The first electron affinity of nitrogen is not positive, as its atom forms no stable anion.

The element gallium has a first electron affinity of 0.30 eV.

The measured first electron affinity of phosphorus is 0.75 eV.

Tables give the first electron affinity of terbium as 0.13 eV.